Electron affinity
- rhenium: 0.060 eV
- calcium: 0.025 eV
- bismuth: 0.94 eV
- xenon: no stable anion
- gallium: 0.30 eV
- thallium: 0.32 eV